Calculated properties

BiOF in P3m1 | rVV10 | formation energy per atom: -1.73 eV atom⁻¹
Sc$_3$O$_2$S$_2$ in R$\bar{3}$m | DFT-r2SCAN | formation energy per atom: -2.97 eV atom⁻¹
CaCu$_2$Al$_4$ in Pnma | DFT-r2SCAN | PDOS(E$_F$) of calcium 3d orbitals per eV per atom of Ca: 0.38 | PDOS(E$_F$) of copper 3d orbitals per eV per atom of Cu: 0.072 | PDOS(E$_F$) of aluminum 3p orbitals per eV per atom of Al: 0.32
Tl$_2$AgAlCl$_6$ in P$\bar{3}$m1 | DFT-HSE06 | calculated minimum direct band gap: 4.65 eV | bandgap calculated with spin–orbit coupling (SOC): 4.33 eV | calculated SOC-corrected minimum direct gap: 4.39 eV
Ca$_3$V$_2$Si$_4$O$_{14}$ in C2/c | r2SCAN+U | average Bader volume of Ca: 12.3 Å^3 | average Bader volume of V: 8.1 Å^3 | average Bader volume of Si: 2.8 Å^3 | average Bader volume of O: 14.7 Å^3
ordered Hf$_{0.8}$Ti$_{0.2}$Zn in P4/mmm | DFT-r2SCAN | density of states at the Fermi energy including spin-orbit interaction: 0.24 per eV per atom | SOC-corrected cohesive energy: 3.84 eV atom⁻¹
wurtz-stannite Ag$_2$CdGeS$_4$ | DFT-r2SCAN | static ε$_r$: 9.3
spinel FeCr$_2$S$_4$ | LAK | local spin moment on Fe: 3.41 μB | local spin moment on Cr: 2.82 μB [measured: ordered moment = 4.2 μB (powder, for Fe, neutron diffraction), ordered moment = 2.64 μB (for Cr, at 4 K, by neutron diffraction, on a powder)]
La2TeI2 in R-3m | r2SCAN+rVV10 | single-axis rms displacement u$_{rms}$ (La, 298 K): 0.127 Å | single-axis rms displacement u$_{rms}$ (Te, 298 K): 0.122 Å | single-axis rms displacement u$_{rms}$ (I, 298 K): 0.138 Å
SrAl$_2$O(BO$_3$)$_2$ in R$\bar{3}$c | r2SCAN+SOC | valence-band spin splitting Δ$_v$: 0.00 meV | α (VB spin splitting): 0.00 eV Å | spin-orbit-induced spin splitting in the conduction band: 0.00 meV | spin-splitting strength α in the conduction band: 0.00 eV Å
La4Co3RhGe4 in P-42m, double counting: fixed, kelvin: 600 | PBEsol+DMFT at 600 K with a fixed double counting, paramagnetic | E$_g$ (DMFT, paramagnetic): 0.0 eV | DMFT mass renormalization: 2.00 | linear specific-heat coefficient γ (DMFT, per f.u.): 52.4 mJ/(mol K²) | largest persistent on-site moment along one axis in the paramagnetic DMFT solution: 0.60 μB | highest DMFT-calculated instantaneous local moment along the quantization axis: 1.53 μB
Ba6Zn5 in Immm | DFT-r2SCAN | logarithmic derivative of the magnetic moment with respect to volume: 1.66 | modulus of hydrostatic compression: 19.3 GPa